Computed values

Calculations on a (001) slab of Na<sub>5</sub>InO<sub>4</sub> (Pmmn) (slab thickness = 10.9 Å) with HSE06 yield a valence band maximum below the vacuum level of 5.20 eV.
With r²SCAN, we obtain for BaRu4As12 (Im-3) a d<sub>NN</sub>(Ru–As) of 2.47 Å and a d<sub>NN</sub>(Ba–As) of 3.30 Å.
Calculations on InAl2As3 (Cc) (at 600 K) with r2SCAN+rVV10 yield a κ<sub>ph</sub> of 8.9 W/(m K), a lattice thermal conductivity κ<sub>pure</sub> of isotopically pure material of 8.9 W/(m K), a lattice thermal conductivity at a grain size of 100 nm of 4.0 W/(m K), a phononic thermal diffusivity of 5.4 mm²/s, an isochoric heat capacity per unit volume of 1.66 MJ/(m³ K) and a mode-heat-capacity-weighted average anharmonic linewidth as a percentage of frequency of 0.98.
With r²SCAN, we obtain for 6H-SiC(000-1) covered by Pt<sub>3</sub>Zn a specific interfacial energy of -0.61 J/m2.
Calculations on La<sub>4</sub>PdO<sub>7</sub> (C2/m) (+1% uniaxial strain parallel to [001]) with PBEsol yield a volume per atom of 15.2 Å^3/atom. In experiments on unstrained La4PdO7 (C2/m), the volume is 15.51 Å³/atom (diffraction).
With r²SCAN, we obtain for Sr<sub>2</sub>Rh<sub>4</sub>Sn<sub>3</sub>Sb (P-4m2) an elastic stiffness C11 of 143 GPa, an elastic stiffness C12 of 68.7 GPa, an elastic stiffness C13 of 86.3 GPa, an elastic stiffness C33 of 133 GPa, an elastic stiffness C44 of 33.7 GPa and an elastic stiffness C66 of 31.0 GPa.
With HSE06, we obtain for Pb6SSeTe4 (Cm) a shortest center-to-vertex distance in the Se coordination polyhedron of 3.022 Å and a longest Se bond length in the first coordination shell of 3.249 Å.
With r2SCAN+U, we obtain for AgMnPdO<sub>4</sub> (Imma) (300 K) a κ<sub>ph</sub> of 4.6 W/(m K), a lattice thermal conductivity κ<sub>pure</sub> of isotopically pure material of 4.7 W/(m K), a lattice thermal conductivity at a grain size of 100 nm of 3.5 W/(m K), a phononic thermal diffusivity of 1.7 mm²/s, an isochoric heat capacity per unit volume of 2.68 MJ/(m³ K) and a mode-heat-capacity-weighted average anharmonic linewidth as a percentage of frequency of 2.0.
Calculations on a Ca-on-Zr antisite in CaZrV<sub>2</sub>O<sub>8</sub> (I-4m2) with r2SCAN with HSE06 band edges (remark: further charges may be stable) yield a photoluminescence linewidth at 300 K for recombination of a conduction-band electron with the defect in charge state -1 of 0.56 eV.
With r2SCAN+rVV10, we obtain for Cs<sub>2</sub>NaZrBr<sub>6</sub> (Fm-3m) a formation energy relative to the convex hull of 31 meV/atom, an E<sub>coh</sub> per atom of 3.59 eV atom⁻¹ and a density ρ of 4.21 g/cm^3.
Calculations on Tl<sub>3</sub>PmDy<sub>2</sub>S<sub>6</sub> (C2/m) with r2SCAN+rVV10 yield an out-of-plane hole effective mass (⊥ ab) of 0.21 m_e, a hole mass along the a-axis of 0.57 m_e and a hole effective mass along the b axis of 0.57 m_e.
Calculations on holes in Ta2Co2AlSb (I-42d) with HSE06 + spin-orbit coupling yield a (S²σ/τ)_max at T = 300 K of 12 ×10¹⁰ W/(m K² s), a (S²σ/τ)_max at T = 600 K of 30 ×10¹⁰ W/(m K² s) and a (S²σ/τ)_max at T = 900 K of 41 ×10¹⁰ W/(m K² s).
With PBEsol+DMFT, we obtain for Cr2InS4 (I41/amd) a maximum long-time d-shell magnetic moment in the paramagnetic phase of 3.252 μ_B and a largest instantaneous d-shell magnetic moment of 3.469 μ_B.
With r²SCAN, we obtain for scandium disilicate (P2<sub>1</sub>/c) a bulk modulus K of 160 GPa.
Calculations on CsMnCl3·2H2O (Pcca) with r2SCAN + spin-orbit coupling yield a magnetocrystalline anisotropy constant of 0.015 MJ/m³.
With HSE06, we obtain for ordered In<sub>0.5</sub>Ga<sub>0.5</sub>N (Pmc2<sub>1</sub>) a theoretical lowest direct bandgap of 1.59 eV and a theoretical E<sub>g</sub>^SOC of 1.59 eV. Experimentally, In0.5Ga0.5N (alloy, wurtzite, P63mc) has a band gap of 1.75 eV (film, 295 K, optical absorption).
Calculations on NaPb<sub>2</sub>InCl<sub>6</sub> (R3) with r2SCAN+rVV10 yield an In quadrupolar coupling magnitude of 22.4 MHz and an In NQR frequency ν<sub>NQR</sub> (highest line) of 3.74 MHz.
With r²SCAN, we obtain for CsK<sub>2</sub>CuF<sub>6</sub> (P2<sub>1</sub>/c) a formation energy relative to the convex hull of 48 meV/atom, an E<sub>coh</sub> per atom of 3.69 eV atom⁻¹ and a density ρ of 3.62 g/cm^3.
With r²SCAN, we obtain for Ti2C (Fd-3m) a relative increase in electrical resistivity with temperature at 300 K of 0.45 % per K, a resistivity ρ at T = 77 K of 1.9 μΩ·cm, a resistivity of a 8 nm nanowire along the most favorable of the three axes at 300 K of 48 μΩ·cm, a current-weighted average electron MFP ⟨ℓ⟩ at 300 K of 9.5 nm, a Drude relaxation time at 300 K of 24 fs and an electron thermal conductivity k<sub>e</sub> at 300 K (WF law) of 27 W/(m K).
Calculations on diamond cubic tin (P = 1 GPa) with SCAN yield a DOS within ~0.2 eV of E<sub>F</sub> of 0.070 states/eV per atom.
With HSE06, we obtain for Hg<sub>2</sub>Mg<sub>3</sub>S<sub>4</sub>Se (R3m) (remark: doubtful: it includes the strain energy of another functional's geometry) a ΔE<sub>f</sub> of -1.00 eV atom⁻¹.
With BLYP, we obtain for IrAuCu<sub>2</sub> (R3m) a volume per atom of 15.1 Å^3/atom.
With HSE06, we obtain for C<sub>18</sub>H<sub>38</sub>N<sub>4</sub>O<sub>8</sub> (P-1) a theoretical energy gap of 6.70 eV.
Calculations on K2LaNpO6 (Fm-3m) with r²SCAN yield a d<sub>NN</sub>(Np–O) of 2.01 Å, a d<sub>NN</sub>(La–O) of 2.38 Å and a d<sub>NN</sub>(K–O) of 3.11 Å.